HSE06 hybrid DFT run on fluorite ceric oxide (111) surface, 12.5 Å film finished: computed electronic band gap = 3.57 eV; vs experiment: bulk CeO2 (fluorite, Fm-3m): band gap 3.23 eV (diffuse reflectance)